Simulation summary

formula, symmetry, system, lab value, method, result
C4H9O3ReS, P212121, -, -, r2SCAN+rVV10, hull distance 210 meV/atom; E_coh per atom 4.41 eV atom⁻¹; theoretical density 2.88 g/cm3; formation energy with SOC -0.433 eV atom⁻¹
Cr23C6, Fm-3m, -, -, B3LYP, spin contribution to the Cr magnetic moment 3.49 μ_B
Rb2CdPb, Cmcm, -, -, r2SCAN shifted to the HSE06 gap, theoretical onset energy in excess of the band gap Eg 0.31 eV; direct absorption edge (α = 10 μm⁻¹) 1.47 eV; α_direct at λ = 589 nm 76 per μm; limiting efficiency of a 0.5-micrometre-thick solar cell based on the direct absorption spectrum 7.7 %
SnI2, R-3m, -, "SnI2 (layered 2H-PbI2 type (1T) monolayer, P-3m1): band gap = 2.94 eV (monolayer, film, scanning tunnelling spectroscopy)", DSH, theoretical direct band gap 2.666 eV
SrNiCoSn2, P4/nmm, -0.5% biaxial strain in the (001) plane, -, r2SCAN, unit cell dimension a 4.505 Å; cell parameter along the c axis 10.13 Å; theoretical density 7.150 g/cm3; mean NN distance 2.717 Å; min. Ni–1NN distance 2.563 Å; largest Ni–ligand distance in the first coordination shell 2.563 Å
Cs6MgGe6Si2, Pbca, -, -, HSE06, theoretical E_gap 2.1 eV
NaLi2InCl6, R3, -, -, r2SCAN, formation energy from the elements -1.8 eV atom⁻¹
SrGeOsO6, C2, -, -, r2SCAN, electron band mass 32.00 m_e